Simulation summary

inverse Heusler Fe₂CoGe; r2SCAN; magnetic moment per atom 1.47 μB/atom [experiment: saturation moment per atom 1.25 μB (polycrystal, 5 K, SQUID magnetometry at 5 T)]
Ag1 Cu1 F3 [P4/mbm, No. 127]; r2SCAN; magnetic moment per atom 0.20 μB/atom
O7 Si2 Sr1 Zr1 [P2₁/c, No. 14]; r2SCAN+rVV10; magnetic moment per atom 0.00 μB/atom
Ca2 K2 Np1 O6 [C2/m, No. 12]; r2SCAN+U; magnetic moment per atom 0.09 μB/atom
LiCuSe [F-43m]; r2SCAN; magnetic moment per atom 0.00 μB/atom
K2Fe2O(AsO4)2 [Pnma]; r2SCAN+U; magnetic moment per atom 0.00 μB/atom
Au2 Cd1 Ce1 [Fm-3m, No. 225]; r2SCAN; magnetic moment per atom 0.29 μB/atom
CuSeO₃ (cupric selenite) [P2₁/m, No. 11]; r2SCAN+rVV10; magnetic moment per atom 0.00 μB/atom [experiment: CuSeO3 (Pnma): saturation moment per atom 0.16 μB (powder, SQUID magnetometry in 1 T)]
CoPt [P-3m1]; PBEsol; magnetic moment per atom 1.04 μB/atom [experiment: CoPt (P4/mmm): saturation moment per atom 1.2 μB (magnetization)]
C4 Fe3 Mn1 [Pmm2, No. 25], cell parameters taken from MnFe₃B₄; mBEEF (remark: doubtful: a control may not isolate what it is meant to, or may not be quite as described); magnetic moment per atom 0.48 μB/atom
Cl6 Pu1 Tl2 [C2/m, No. 12]; r2SCAN+rVV10; magnetic moment per atom 0.44 μB/atom
CoFe2In3AlO10 [P2/m]; r2SCAN+U; magnetic moment per atom 0.00 μB/atom
Fr2RbGdF6 [Fm-3m]; r2SCAN; magnetic moment per atom 0.70 μB/atom
Ba2 La1 O6 Ru1 [R-3, No. 148], +0.75% isotropic strain within the (0001) plane; LDA (remark: not the ground state); magnetic moment per atom 0.29 μB/atom
Co4RhIr [Immm]; r2SCAN; magnetic moment per atom 1.58 μB/atom
TiP₂O₇ (titanium diphosphate) [Pa-3, No. 205]; r2SCAN+U; magnetic moment per atom 0.00 μB/atom
Co1 Hf1 Ir1 Sc1 [F-43m, No. 216]; LDA; magnetic moment per atom 0.08 μB/atom
Eu2BiSb2 [Immm]; r2SCAN; magnetic moment per atom 2.73 μB/atom
Co2 Rh3 V3 [Pmmm, No. 47]; r2SCAN; magnetic moment per atom 0.00 μB/atom
As3 O2 Sr6 [I4/mmm, No. 139]; r2SCAN+rVV10; magnetic moment per atom 0.00 μB/atom
LiCu2MnCl6 [C2/c]; r2SCAN+U; magnetic moment per atom 0.40 μB/atom
orthorhombic MgSiN2 [Pna21]; PBEsol; magnetic moment per atom 0.00 μB/atom
ordered Ti₁.₅Hf₀.₅Cu [P4/mmm, No. 123]; PBEsol; magnetic moment per atom 0.17 μB/atom
Bi2 Eu1 Pd2 [P4/nmm, No. 129]; r2SCAN+rVV10; magnetic moment per atom 0.00 μB/atom